* RaAs₂O₆ [P3̄1m]: LAK volume per atom 14 Å³/atom
* Zr₀.₅Y₀.₅IrSi [Pnma], random alloy: r2SCAN volume per atom 17 Å³/atom
* CuAgAu₁₄ [Amm2]: r2SCAN volume per atom 17 Å³/atom
* C40H26K2O8 [C2/c]: r²SCAN+rVV10 volume per atom 9 Å³/atom
* CsAgCl₄ [C2/c]: r²SCAN+rVV10 volume per atom 29 Å³/atom
* Pb₄Zn₂Se₅Te [P3m1]: PBE0 volume per atom 34 Å³/atom
* GaHf2O4 [Pc]: r2SCAN volume per atom 13 Å³/atom
* Sc₂S [P6₃/mmc]: r2SCAN volume per atom 21 Å³/atom
* Mg₄Ru₂CuAg [P4/mmm], (1+1) SL: PBEsol volume per atom 15 Å³/atom
* Mg₃Zn₂In₅N₅S₅ [Pmc2₁]: r2SCAN volume per atom 18 Å³/atom
* CoSe [P63/mmc]: PET-OMat-S (machine-learned potential) volume per atom 15 Å³/atom; vs observed: volume = 15.12 Å³/atom (diffraction)
* ZrTi₂S₂Se₄ [P3m1]: optB86b-vdW volume per atom 22 Å³/atom
* WC-type molybdenum monocarbide, (0001) biaxial strain, ε = +1.5%: LDA volume per atom 10 Å³/atom
* GdPt₄In [F4̄3m]: r2SCAN volume per atom 18 Å³/atom
* CaMg₂Au₂ [I4/mmm]: MS0 volume per atom 22 Å³/atom
* NaCuS [Cmcm]: PET-MAD-S 1.6+D3(BJ) (machine-learned potential) volume per atom 17 Å³/atom